monoclinic TlFeCl3 [No. 12] / r2SCAN+U+rVV10 / net magnetic moment μ: 0.0 μB/atom
rhombohedral Cs2Ac2IrO7 [No. 167] / r²SCAN / net magnetic moment μ: 0.0 μB/atom
trigonal Rb3Ag2NiF9 [No. 164] / r2SCAN+U / net magnetic moment μ: 0.0 μB/atom
rhombohedral Hf3TaFe8 [No. 160] / r²SCAN / net magnetic moment μ: 1.2 μB/atom
alpha-CoV2O6 [C2/m] / r2SCAN+U / net magnetic moment μ: 0.0 μB/atom [lab value: saturation moment per atom 0.5 μB (powder, in a saturating field, 2 K, SQUID-VSM)]
FeIr [P-6m2] / r²SCAN / net magnetic moment μ: 0.0 μB/atom
monoclinic FeAs2O6 [No. 12] / r2SCAN+U / net magnetic moment μ: 0.0 μB/atom
tetragonal Co3Cu2Pd2Ni [No. 115] / r²SCAN / net magnetic moment μ: 0.9 μB/atom
tetragonal Mn2IrCo2PtAl2 [No. 115] / LDA / net magnetic moment μ: 1.1 μB/atom
cubic Mn4GeSe8 [No. 216] / r²SCAN / net magnetic moment μ: 1.2 μB/atom
monoclinic BeSn2N2 [No. 6] / r2SCAN+rVV10 / net magnetic moment μ: 0.0 μB/atom
cubic Rb2LuIrO6 [No. 225] / r²SCAN / net magnetic moment μ: 0.0 μB/atom
tetragonal ZrTaV2Ge2 [No. 99] / r²SCAN / net magnetic moment μ: 0.0 μB/atom
monoclinic Cr2Ru3Ir3 [No. 6] / r²SCAN / net magnetic moment μ: 0.2 μB/atom
tetragonal Ti3WRu3Co [No. 99] / LDA / net magnetic moment μ: 0.2 μB/atom
monoclinic GdSbAt6 [No. 5] / r2SCAN+rVV10 / net magnetic moment μ: 0.9 μB/atom
monoclinic Mg3Mn2Ga7 [No. 15] / r²SCAN / net magnetic moment μ: 0.0 μB/atom
YZrGe [I4/mmm] / r²SCAN / net magnetic moment μ: 0.2 μB/atom
orthorhombic V5Pd [No. 65] / r²SCAN / net magnetic moment μ: 0.0 μB/atom
Ti2NiBe [Pmmn] / r²SCAN / net magnetic moment μ: 0.3 μB/atom
orthorhombic Sm2FeGe4 [No. 38] / PBEsol / net magnetic moment μ: 1.8 μB/atom
CuAu-I-type PtMn, +0.75% biaxial strain parallel to (110) / WC / net magnetic moment μ: 0.0 μB/atom
hexagonal Mn4GaGeC2 [No. 187] / r²SCAN / net magnetic moment μ: 0.6 μB/atom
rhombohedral SrMo(BO3)2 [No. 148] / r2SCAN+U / net magnetic moment μ: 0.2 μB/atom
tetragonal TaCo2Ni [No. 119], shear strain of +4.5% between the [100] and [001] directions / HISS / net magnetic moment μ: 0.7 μB/atom
Zr6Ru7Al16 [Fm-3m] / r²SCAN / net magnetic moment μ: 0.0 μB/atom
monoclinic LiAc2RhO6 [No. 12] / r²SCAN / net magnetic moment μ: 0.2 μB/atom
FeAu2In [Pmmm] / HSE03 / net magnetic moment μ: 0.0 μB/atom
Cu2ZnSnTe2Se2 [C2] / r²SCAN / net magnetic moment μ: 0.0 μB/atom
tetragonal Eu2MgWO6 [No. 87] / r²SCAN / net magnetic moment μ: 1.4 μB/atom
tetragonal Co2PtCu [No. 99] / HSE06 / net magnetic moment μ: 1.0 μB/atom
tetragonal BaLaFe2O5 [No. 123] / r²SCAN / net magnetic moment μ: 0.0 μB/atom